| Formula | Space group | System | Theory | Computed bandgap [eV] | expt. |
|---|---|---|---|---|---|
| RhSi | Pnma | - | DFT-r2SCAN | 0.00 | - |
| 3C-SiC | - | at 10 GPa | DFT-PBE | 1.33 | SiC (β (cubic, 3C), F-43m) at ambient pressure: band gap = 2.3 eV |
| Pb2HfTiO6 | Pmm2 | -1% uniaxial strain along [010] | DFT-PBEsol | 2.27 | - |
| Hf2HgB2Te | P3m1 | - | DFT (LDA) | 0.00 | - |
| Li2BaSrSb2 | P63/mmc | - | r²SCAN+rVV10 | 0.93 | - |
| Ba3TaCuAs4 | P21/m | - | DFT-HSE06 | 1.04 | - |
| CaAlSi | P63/mmc | - | DFT-r2SCAN | 0.00 | CaAlSi (P-6m2): band gap = 0 eV (a metal, no gap) |
| KVMoO6 | P21 | - | DFT-HSE06 | 3.80 | - |
| CaNiPdP2 | I-4m2 | - | DFT-r2SCAN | 0.00 | - |
| BiTeCl | Pmmn | - | DFT-HSE06 | 0.97 | BiTeCl (P63mc): band gap = 0.77 eV (an absorption edge that doping may raise slightly, at 5 K, by infrared transmission, on thin flakes) |
| CuSe2Br | P21/c | - | DFT-HSE06 | 1.63 | - |
| BAs | P-6m2 | - | GFN1-xTB (tight binding) | 0.45 | BAs (cubic (zinc blende), F-43m): band gap = 1.82 eV (single crystal, 300 K, UV-visible absorption) |